Computed values

TaAsCl in R3m, sheet, 3 layers
functional: rev-vdW-DF2
cleavage energy E_cl: 0.46 J m-2

Heusler AlNbRu2, at 3 GPa
functional: PET-OMAD-S (machine-learned potential)
bulk modulus B: 243 GPa

CsV2SbO8 in P21/c
functional: HSE06
calculated lowest direct bandgap: 4.58 eV

AuF3Xe in Cm
functional: r2SCAN+D4
magnetization M: 0.00 μ_B/atom

AsLaO6Si in P312
functional: r2SCAN
ε_∞: 3.59
lowest optical phonon frequency at Γ: 120 cm⁻¹
highest zone-centre phonon wavenumber with the longitudinal-optical (LO) correction: 858 cm⁻¹
mean polar phonon frequency: 162 cm⁻¹

BaLa2MnTe5 in I4/mcm
functional: PBE
largest site-resolved magnetic moment: 3.96 μB
saturation magnetisation μ_0M_s: 0.00 T
E(lowest non-FM order) − E(FM): -37.9 meV per magnetic atom

rorisite (CaClF) in P4/nmm
functional: r2SCAN+rVV10
heat of formation: -3.60 eV per atom

CuMn2O4 in I41/amd
functional: r2SCAN
V/N: 10.2 Å^3/atom
expt.: CuMn2O4 (Fd-3m): volume = 10.25 Å³/atom (diffraction)

NiCoSi2 (nickel cobalt silicide) in P4/mmm
functional: LDA
lowest optical phonon frequency at Γ (imaginary shown as negative): 119.5 cm⁻¹

In2GaP3 in P3m1
functional: PBEsol
calculated maximum gap around the Fermi energy: 0.609 eV
calculated energy gap between occupied and unoccupied states: 0.609 eV

hcp Os, +1.6% (0001) biaxial strain
functional: SevenNet-0 (machine-learned potential)
total energy per atom referenced to zero strain: 9.449 meV atom⁻¹
avg. in-plane stress (+ = tension): 7.022 GPa

TiMoC (titanium molybdenum carbide) in R3m
functional: PBE
electronic density of states near the Fermi level (within about 0.2 eV): 0.723 states/eV per atom
average electron speed at the Fermi level: 2.627 10⁵ m/s